Simulation summary

Calculations on Si3N4 in C2/m, #12 with r2SCAN yield a formation energy of -1.20 eV atom⁻¹. Measurements on Si3N4 (P63) find a formation enthalpy of -828 kJ/mol (powder, 298.15 K, fluorine combustion calorimetry).